Cu2ZnGeTe4 (I-4), at 300 K by r2SCAN+rVV10 -> a-axis lattice thermal conductivity 11 W/(m K), lattice thermal conductivity along [010] 11 W/(m K), lattice part of the thermal conductivity along c 9.9 W/(m K); vs measured: thermal conductivity 3.8 W/(m K) (295 K, less the electrons' part, lattice part)
Y3RhPt2ZnSn2 (#38) by r2SCAN meta-GGA -> ratio of absorption cross-section to particle volume for a small sphere suspended in water at wavelengths of 400 to 700 nm 13 μm²/μm³, ratio of absorption cross-section to particle volume for a small sphere suspended in water at wavelengths of 700 to 1350 nm 7.4 μm²/μm³
La4PtSn3 (#25) by r2SCAN meta-GGA -> formation enthalpy -0.95 eV atom⁻¹
Ca2MnPt3 (#166) by r2SCAN meta-GGA -> ρλ figure of merit along the worst transport axis 34.3 ×10⁻¹⁶ Ω m²
MgBeZn2Se4 (#121) by DFT (PBEsol) -> min. optical phonon freq. at Γ (imag. as negative) 76.92 1/cm
Y2RhPtSi4 (Amm2) by r2SCAN meta-GGA -> Fermi-level density of states 0.32 per eV per atom
AcAgOS (#129) by r2SCAN meta-GGA -> energy above hull (E_hull) 0.0 meV/atom, cohesive energy E_c 5.27 eV atom⁻¹, density 7.91 g/cc, DFT+SOC formation energy -2.214 eV atom⁻¹
ZnAl2S4 (zinc thioaluminate) (#227), Li atom occupying a Zn lattice site (Li_Zn), at the defect's most favorable μ limit by r2SCAN with HSE06 band edges -> formation energy at the VBM for charge state +1 0.76 eV, formation energy at the VBM for charge state -1 1.70 eV
1T-vanadium diselenide (#164), sheared by +3% between the [1-100] and [11-20] axes by DFT-LDA (remark: doubtful) -> min. optical phonon freq. at Γ (imag. as negative) 151.8 1/cm
TaCoGa (#187) by r2SCAN meta-GGA -> reflectivity (450 nm) 55 %, reflectivity (550 nm) 52 %, reflectivity (633 nm) 52 %, reflectivity (650 nm) 51 %
MnPd3Au2 (#65) by r2SCAN meta-GGA -> Mn-site V_zz 0.53 ×10²¹ V/m², manganese electric field gradient (EFG) asymmetry parameter 0.27, magnitude of the Mn quadrupole coupling constant 4.26 MHz, max. NQR freq. (Mn) 1.26 MHz
Zr2TiZnC (#123) by r2SCAN meta-GGA -> L* 75, CIELAB red-green coordinate a* -1, CIELAB b* -2, chroma C* 2
Ca2PbFeCl8 (P2/m) by r2SCAN+U+rVV10 -> VBM-referenced center of mass of the occupied Cl 3p partial DOS -2.30 eV
BaTiTeO6 (P312) by r2SCAN meta-GGA -> m*_DOS (electrons) 1.1 mₑ, effective DOS N_c (T = 300 K) 3e+19 cm^-3, energy separation between the two lowest conduction bands 1.19 eV, hole effective mass m_h* 3.3 mₑ, density-of-states mass m_d* for holes 4.0 mₑ, VB effective density of states at 300 K 2e+20 cm^-3
Y3PdAl3Ge2 (#189) by r2SCAN meta-GGA -> ρλ figure of merit along the worst transport axis 32.7 ×10⁻¹⁶ Ω m²
Co3Cr4(PO4)6 (#2) by r2SCAN+U -> stiffness coefficient c11 337 GPa, stiffness coefficient c12 83.1 GPa, stiffness coefficient c13 77.6 GPa, stiffness coefficient c22 232 GPa, stiffness coefficient c23 112 GPa, stiffness coefficient c33 212 GPa
film of orthorhombic InSbS3(001) on rhombohedral GeSb2Te4(0001) by r2SCAN+rVV10 with HSE06 band edges -> valence band step from GeSb2Te4 to InSbS3 -1.80 eV, conduction band step from GeSb2Te4 to InSbS3 0.122 eV
Sr6TaO8 (Fm-3m), -1% biaxial strain in the (001) plane by HSE06 hybrid DFT -> DOS within ~0.4 eV of E_F 0.236 states/eV per atom
NbAsO4 (#2) by HSE06 hybrid DFT -> computed electronic band gap of a single layer 4.22 eV
La2SbSe (#123) by r2SCAN+rVV10 -> stiffness coefficient c11 110 GPa, stiffness coefficient c12 66.6 GPa, stiffness coefficient c13 16.7 GPa, stiffness coefficient c33 165 GPa, stiffness coefficient c44 22.0 GPa, stiffness coefficient c66 71.8 GPa
CuGa2AsTe2 (#36) by r2SCAN+rVV10 -> magnetic moment 0.00 μ_B/atom
Hf2ZrRh (#123) by optB88-vdW -> min. optical phonon freq. at Γ (imag. as negative) 81.55 1/cm
Mn3Ni (Fm-3m) by r2SCAN meta-GGA -> mean atomic volume 13.3 Å3/atom
Y3FeZn2 (#123) by DFT (PBEsol) -> min. optical phonon freq. at Γ (imag. as negative) 68.36 1/cm
BaPb3S4 (#65), -0.8% uniaxial deformation along [010] by DFT (PBEsol) -> min. optical phonon freq. at Γ (imag. as negative) -27.58 1/cm
UMn2Si2 (#139) by r2SCAN meta-GGA -> ρλ figure of merit along the worst transport axis 46.9 ×10⁻¹⁶ Ω m²
CsGa(SeO3)2 (C2/m) by r2SCAN + spin-orbit coupling -> spin splitting of the valence band 0.00 meV, valence-band spin-splitting constant 0.00 eV Å, spin-orbit-induced spin splitting in the conduction band 0.00 meV, spin-splitting coefficient α for conduction electrons 0.00 eV Å
Na2SnTeO6 (#163) by r2SCAN meta-GGA -> maximum polar LO phonon wavenumber 692 1/cm
chalcopyrite silver indium sulfide (#122), Rh atom occupying an In lattice site (Rh_In), 1/8 substitution by r2SCAN+rVV10 (remark: doubtful: it includes the strain energy of another functional's geometry) -> substitution energy E_sub 2.66 eV
Cd4Hg2STe5 (#156), +2% (0001) biaxial strain, out-of-plane dimension fixed by M08-HX -> computed lowest direct bandgap 2.518 eV
Sb4Se4I3Cl (#8) by PET-OMat-S+D3(BJ) (machine-learned potential) -> formation enthalpy -0.50 eV atom⁻¹
RbI3 (rubidium triiodide) (#62), missing I atom (v_I), 4c site (0.34, 0.25, 0.35), in equilibrium with the host's decomposition products by r2SCAN+rVV10 with HSE06 band edges (remark: From another starting structure this defect rearranged the whole cell, so a lower form exists, its energies are upper limits, and its levels may be wrong) -> defect formation energy at mid-gap 0.84 eV